Task: estimate the r2SCAN meta-GGA result for Ba2CaBr6 [Immm].
Answer: net magnetic moment μ 0.0 μ_B/atom

Task: estimate the r2SCAN0 result for magnesium hexafluorosilicate [P312].
Answer: enthalpy of formation -3.6 eV/atom

Q: What does DFT (PBEsol) give for AlBP2 [P-4m2] (-0.75% biaxial strain in the (110) plane)?
A: The lowest optical-branch frequency at the BZ center (negative for an imaginary mode) is 176.8 1/cm.

Task: estimate the PET-MAD, harmonic (on a structure that the potential relaxed and DFT didn't) result for LaPt2Au3 [Imm2] (element: La).
Answer: lowest Γ-point optical phonon frequency from a machine-learned potential (negative if imaginary) 37 1/cm, ω_max(Γ) (MLIP, no LO-TO splitting) 211 1/cm, lowest cell-doubling zone-boundary phonon frequency (MLIP, imaginary modes shown as negative) 29 1/cm, imaginary soft-mode frequency from an ML potential (most negative value, 0 if none) 0 1/cm, highest phonon wavenumber calculated with a machine-learning force field 211 1/cm and mean phonon frequency ⟨ω⟩ (MLIP) 91 1/cm

Task: estimate the HSE06@PBE result for rhombohedral lanthanum aluminate [R-3c] (pressure: 2 GPa).
Answer: calculated energy gap 5.9 eV
In the lab, LaAlO3 (perovskite, R-3c) at ambient pressure shows a band gap of 5.6 eV.

Q: What does r2SCAN+rVV10 give for NaAlGe [P4/nmm]?
A: The net magnetic moment μ is 0.0 μ_B/atom.

Q: What does DFT (PBEsol) give for fcc lanthanum ((001)-plane biaxial strain: +2%, cell clamped out of plane) (remark: doubtful)?
A: The phonon contribution to the basal-plane electrical resistivity at room temperature is 92.84 μΩ·cm, the phonon resistivity ρ_ph parallel to c at room temperature is 92.65 μΩ·cm, the e-ph coupling constant is 2.896 and the electron mean free path at room temperature is 0.877 nm.
When unstrained La (fcc, Fm-3m) is measured, the resistivity is 65 μΩ cm (273.15 K, ideal resistivity, impurity part subtracted). When unstrained La (α, P63/mmc) is measured, the electron–phonon coupling constant is 0.76.

Task: estimate the r2SCAN+rVV10 result for CrTiF6 [R-3].
Answer: atomic volume 12 Å³/atom

Q: What does HSE06 hybrid DFT give for CuBS2 [I-42d]?
A: The calculated direct band gap is 2.74 eV.
When it is measured, the optical gap is 3.61 eV (at an unstated temperature, by diffuse reflectance, on a powder).

Q: What does r2SCAN meta-GGA give for Ni2RhCdN [P4/mmm]?
A: The enthalpy of formation is -0.1 eV/atom.

Q: What does r2SCAN meta-GGA give for NbMn6Ga2Ge4 [P6/mmm]?
A: The largest local moment is 2.47 Bohr magnetons, the net magnetization is 0.83 T, the Fermi-level spin polarization magnitude is 3 % and the energy gain of the FM state over the most stable alternative spin configuration is 8 meV per magnetic atom.

Task: estimate the r2SCAN meta-GGA result for CaMgAgAu [F-43m].
Answer: calculated energy gap 0.0 eV

Task: estimate the DFT (PBEsol) result for κ-Hf9W4S.
Answer: lattice parameter a 8.596 Å and cell parameter along the c axis 8.493 Å

Task: estimate the DFT-LDA result for KLiTe [P4/nmm] (-1% axial strain in the [001] direction).
Answer: atomic volume 27 Å³/atom
Experimentally, unstrained KLiTe (P4/nmm) has a volume of 30.12 Å³/atom (diffraction).

Task: estimate the r2SCAN, of the electrons alone, at long wavelengths result for Lu2MgSe4 [Fd-3m].
Answer: birefringence δ 0.000 and optical index n 2.389

Task: estimate the DFT (PBEsol) result for Li3Au [Fm-3m] (-1.5% axial strain in the [001] direction) (remark: doubtful: the differences between the cells may be largely numerical noise or rounding).
Answer: ρ × λ (directional average) 12.07 10⁻¹⁶ Ω m², bulk resistivity × MFP, basal plane 12.03 10⁻¹⁶ Ω m² and ρ_0λ along c 12.16 10⁻¹⁶ Ω m²